formula & method & volume of the unit cell [Å³] \\
\hline
MnSeO3 (P21/c, 40 atoms per cell, 293 K, diffraction) & experiment & 590 \\
K2OsO2Cl4 (S1_2, I4/mmm, 18 atoms per cell) & experiment & 430 \\
Gd (hcp, P63/mmc, 2 atoms per cell, 293 K) & experiment & 66 \\
CaIrO3 (Cmcm, 20 atoms per cell, diffraction) & experiment & 227 \\
UPd2Si2 (ThCr2Si2 type, I4/mmm, 10 atoms per cell) & experiment & 168 \\
FeH7C2PO8 (P21/c, Z = 4, 130 K, diffraction) & experiment & 659 \\
SiBi12O20 (I23, 66 atoms per cell, diffraction) & experiment & 1020 \\
AgSnF6 (P-1, Z = 1, diffraction) & experiment & 118 \\
Ga4SnS7 (Pc, Z = 2, 293 K, diffraction) & experiment & 550 \\
C (graphite 3R, R-3m, hexagonal axes, 6 atoms per cell) & experiment & 53 \\
Gd2C3 (body-centred cubic, I-43d, Z = 8) & experiment & 576 \\
ZrPbS3 (Pnma, 20 atoms per cell, diffraction) & experiment & 473 \\
SiO2 (α-cristobalite, P41212, 12 atoms per cell) & experiment & 171 \\
EuH3CSO7 (P43, 52 atoms per cell, 296 K, diffraction) & experiment & 554 \\
LuBPd3 (Pm-3m, 5 atoms per cell, diffraction) & experiment & 68 \\
Ta (bcc, Im-3m, 2 atoms per cell, 85 K, powder X-ray diffraction) & experiment & 36 \\
CuCN9H7 (C2/c, 72 atoms per cell, 293 K, diffraction) & experiment & 667 \\
PrMo2Si2C (tetragonal CeCr2Si2C-type, P4/mmm, 6 atoms per cell) & experiment & 96 \\
NdAlGe (tetragonal LaPtSi type, I41md, 12 atoms per cell, 173 K, single crystal x-ray diffraction) & experiment & 262 \\
Y6Ga4Pt13 (Im-3m, 46 atoms per cell, 293 K, diffraction) & experiment & 843 \\
NaAlAsO4F (C2/c, Z = 4, diffraction) & experiment & 350 \\
Cs2MnP4O12 (P21/c, Z = 4, diffraction) & experiment & 1190 \\
Al2Y3 (P42/mnm, 20 atoms per cell) & experiment & 519 \\
Ce2O3 (hexagonal, P-3m1, 5 atoms per cell) & experiment & 79 \\